Calculated properties

compound & space group & system & theory & remark & result & lab value \\
\hline
zinc-blende GaP & F-43m & -0.8% biaxial strain in the (001) plane & PET-OMAD-S (machine-learned potential) & - & mean κ_lat (T = 300 K) 102.1 W m-1 K-1; κL perpendicular to c at 300 K 100.5 W m-1 K-1; κL along the c axis at 300 K 105.4 W m-1 K-1; Tr(κL)/3 at 300 K with zero isotopic mass variance 114.2 W m-1 K-1 & unstrained GaP (F-43m): thermal conductivity = 1.09 W/(cm K) (290 K, transient method), thermal conductivity = 0.8 W/(cm K); unstrained GaP (zincblende, F-43m): thermal conductivity = 77 W/(m K) (298 K) \\
KFeAs₂ & Cm & - & r2SCAN meta-GGA & - & crystal density 4.19 g/cm³; atomization energy per atom 3.18 eV per atom; DOS at the Fermi level 0.215 per eV per atom & - \\
IrSi₃P₃ & P1 & - & r2SCAN+rVV10 & - & max. Brillouin FOM (n⁷p²/ρv) 1122.2 10⁻⁹ m² s/kg; mean refractive index change per unit pressure -3.84 10⁻³ per GPa; max. stress optical coefficient (SOC) 27.3 per TPa; maximum acousto-optic figure of merit M2 for longitudinal waves 15.56 10⁻¹⁵ s³/kg & - \\
MnCrSe₂ & P3̄m1 & - & DFT (PBE) & - & net spin moment 0.25 Bohr magnetons per atom & - \\
Bi₂O₂S & R3̄ & - & HSE06 hybrid DFT & - & theoretical min. direct gap 2.69 eV & - \\
antiperovskite Ti3InC & Pm-3m & on the lattice of Ti3AlC & DFT (PBEsol) & without LO-TO splitting & highest optical phonon frequency at Γ 706 1/cm & - \\
Ga2PHSe & P-3m1 & - & rev-vdW-DF2 & - & net spin moment 0.00 Bohr magnetons per atom & - \\
ordered BiI₀.₅Br₀.₅ & C2/m & - & r2SCAN+rVV10 & - & theoretical energy band gap 0.79 eV & BiI0.5Br0.5 (alloy, C2/m): band gap = 0.1 eV (77 K, laser ARPES on cleaved) \\
6H-SiC & P6₃mc & initial space group P63mc, form 1 & GW (G₀W₀@PBE) & - & theoretical minimum vertical band gap 4.063 eV & SiC (3C, F-43m): smallest direct gap = 6.0 eV (298 K) \\
NiMnO₃ & P2₁2₁2₁ & - & r2SCAN+rVV10 & - & max. atomic moment 2.38 Bohr magnetons; magnetization 0.00 T & NiMnO3 (R-3): ordered moment = 2.2 μB (for Mn, neutron diffraction); NiMnO3 (ilmenite, R-3): saturation magnetisation = 0.126 T (298 K) \\
NbIr & P4/mmm & - & optB88-vdW & - & in-plane ρ0 × λ (⊥ c) 5.673 10⁻¹⁶ Ω m²; ρλ figure of merit for c-axis transport 6.171 10⁻¹⁶ Ω m² & - \\
LaYAu & Pnma & - & r2SCAN meta-GGA & - & net spin moment 0.00 Bohr magnetons per atom & - \\
Li₂PtAl & F4̄3m & - & optB88-vdW & - & softest optical mode frequency at q = 0 (negative if unstable) 196.2 1/cm & - \\
ordered Mg₀.₅Cd₀.₅Zr₃Al & Cmmm & - & r2SCAN meta-GGA & - & theoretical energy band gap 0.00 eV & - \\
TaSnS4 & P2/m & sheet, 2 layers & PBE+D3(BJ) & - & cleavage energy 0.43 J m-2 & - \\
rock-salt KI & - & - & r2SCAN+U & - & crystal density 3.09 g/cm³ & density = 3.13 g/cm³ (cubic, specific gravity) \\
BN & P6̄m2 & - & non-SCC DFTB+LJ (tight binding) & doubtful & conduction-band effective mass 0.80 m_0 & - \\
Sr2BC3N3 & Pm & - & r2SCAN meta-GGA & - & V/N 17.3 Å3/atom & - \\
Cs₃InH₆ & C2/m & - & r2SCAN meta-GGA & - & formation energy from the elements -0.18 eV per atom & - \\
K2UO3(O2) & Immm & - & r2SCAN+rVV10 & - & crystal density 4.96 g/cm³; energy relative to the most stable decomposition products 67 meV atom⁻¹; atomization energy per atom 5.22 eV per atom & - \\
MgAlF5 & C2/c & - & r2SCAN+rVV10 & - & net spin moment 0.00 Bohr magnetons per atom & - \\
galena (PbS) & Fm-3m & +1.5% biaxial strain in the (001) plane & r2SCAN meta-GGA & - & E(ε) − E(0) 5.189 meV atom⁻¹; average in-plane stress (tensile positive) 2.058 GPa & - \\
SrRhTl₃ & Pm3̄m & - & r2SCAN meta-GGA & - & theoretical energy band gap 0.00 eV & - \\
Sc₃MnC₄ & Immm & - & r2SCAN meta-GGA & - & max. atomic moment 2.56 Bohr magnetons; magnetization 0.00 T; magnitude of the spin polarisation of the Fermi-level density of states 0.0 %; FM stabilisation energy against the most favourable competing order -43 meV per magnetic atom & - \\